antifluorite Mg2Ge (Fm-3m): theory against experiment

Direct gap. Calculations give 1.00 eV with WC, 0.96 eV with DFT (PBE), 1.67 eV with mBJ, 1.15 eV with DFT (LDA), 1.76 eV with GW (G0W0 from PBE), 1.61 eV with an optimally tuned hybrid with spin-orbit coupling, on the r²SCAN structure, 1.52 eV with MS0, 2.68 eV with r²SCAN0, 1.04 eV with DFT (PBEsol), 2.67 eV with TASK, on the r²SCAN structure, 1.77 eV with GW (G0W0 from PBEsol), 0.89 eV with RPBE, 1.75 eV with hybrid DFT (HSE06) and 1.75 eV with HSE06+D3(BJ). In the lab it is 1.64 eV (smallest direct gap) and 1.6 eV (smallest direct gap, fluorite, Γ15 to Γ1 transition, from optical spectra).

C44. Calculations give 49.07 GPa with DFT (r2SCAN), 51 GPa with r²SCAN0, 19.24 GPa with SevenNet-0 (machine-learned potential), 47.4 GPa with PBE0, 35.39 GPa with PET-OMat-S (machine-learned potential), 46.31 GPa with DFT (LDA), 41.81 GPa with DFT (PBE), 42.88 GPa with WC, 46.7 GPa with hybrid DFT (HSE06), 37.5 GPa with vdW-DF2, 43.81 GPa with vdW-DF, 46.75 GPa with PET-MAD-S 1.6+D3(BJ) (machine-learned potential), 42.58 GPa with DFT (PBEsol) and 44.18 GPa with PET-MAD-S 1.6 (machine-learned potential). Experiment gives 46.5 GPa (sound velocities) and 47 GPa (single crystal, 298 K, adiabatic).

Heat capacity at 300 K. Calculations give 70.65 J/(K mol Mg2Ge) with DFT (PBEsol), 70.2 J/(K mol Mg2Ge) with DFT (r2SCAN), 71.79 J/(K mol Mg2Ge) with PET-OMAD-S (machine-learned potential), 71.04 J/(K mol Mg2Ge) with DFT (PBE) and 70.38 J/(K mol Mg2Ge) with DFT (LDA). Experiment gives 16.62 cal/(mol K) (heat capacity, 298 K) and 69.62 J/(mol K) (heat capacity, 300 K).

Static dielectric constant. Calculations give 24.9 with DFT (PBE), 27.4 with BLYP, 22.4 with PBE+D3, 19.5 with DFT (r2SCAN), 18.9 with r²SCAN+D3, 25.3 with revPBE, 20.8 with hybrid DFT (HSE06), 25.5 with RPBE, 18.6 with HSE06+D3, 19.3 with r²SCAN+D4, 20.3 with HSEsol, 20.9 with revPBE+D3 and 19.3 with r²SCAN+rVV10. Measurements give 21.7.

Shear modulus. Calculations give 45.93 GPa with MS2, 46.6 GPa with B3LYP, 44.64 GPa with PBE+D3, 47.6 GPa with hybrid DFT (HSE06), 48.2 GPa with PBE0, 42.8 GPa with BEEF-vdW, 44.2 GPa with vdW-DF3-opt2, 41.3 GPa with rVV10, 50 GPa with DFT (r2SCAN), 42.2 GPa with DFT (PBE), 43.36 GPa with DFT (PBEsol), 50.8 GPa with LAK, 20.1 GPa with SevenNet-0 (machine-learned potential) and 46.83 GPa with DFT (LDA). In the lab it is 46.8 GPa (Voigt average from measured stiffnesses) and 46.9 GPa (single crystal, isotropic average of measured single-crystal elastic constants).

Melting point. Calculations give 1103 K with DFT (PBEsol), 1461 K with DFT (r2SCAN) and 1484 K with PET-MAD, by thermodynamic integration, by a universal potential. Experiment gives 1115 °C, or 1388 K (CaF2 type, congruent, thermal analysis) and 1389 K (fcc).

Hole mobility at 300 K. Calculations give 148 cm²/(V s) with AMSET without the carriers' screening of phonons (r²SCAN's bands fitted to HSE06's, with spin-orbit coupling). In the lab it is 110 cm²/(V s) (298 K) and 106 cm²/(V s) (fluorite, highest measured value).

C11. Calculations give 112 GPa with vdW-DF3-opt2, 104 GPa with revPBE, 102 GPa with BLYP, 121 GPa with revPBE+D3, 107.2 GPa with DFT (PBE), 125.2 GPa with DFT (r2SCAN), 119.4 GPa with DFT (LDA), 126 GPa with r²SCAN+rVV10, 97.2 GPa with vdW-DF2, 119.2 GPa with PET-MAD-S 1.6 (machine-learned potential), 132 GPa with HSE06+D3, 112 GPa with WC, 121 GPa with PBE0 and 112.4 GPa with DFT (PBEsol). Measurements give 117.9 GPa and 118 GPa (single crystal, 298 K, adiabatic).

Density. Calculations give 3.16 g/cm³ with SCAN, 3.129 g/cm³ with DFT (PBEsol), 3.042 g/cm³ with DFT (PBE), 3.14 g/cm³ with r²SCAN+rVV10, 3.1 g/cm³ with hybrid DFT (HSE06), 3.12 g/cm³ with DFT (r2SCAN), 3.16 g/cm³ with HSEsol, 3.15 g/cm³ with r²SCAN0 and 3.06 g/cm³ with B3LYP. In the lab it is 3.086 g/cm³, 3.08 g/cm³ (antifluorite) and 3.09 g/cm³ (cubic).

Electron mass. Calculations give 0.222 m_e with DFT (LDA), 0.215 m_e with DFT (PBE), 0.242 m_e with DFT (r2SCAN), 0.26 m_e with HSE06 with spin-orbit coupling where it matters, over all directions, 0.245 m_e with GLLB-SC and 0.24 m_e with r²SCAN+rVV10. Experiment gives 0.18 m_e.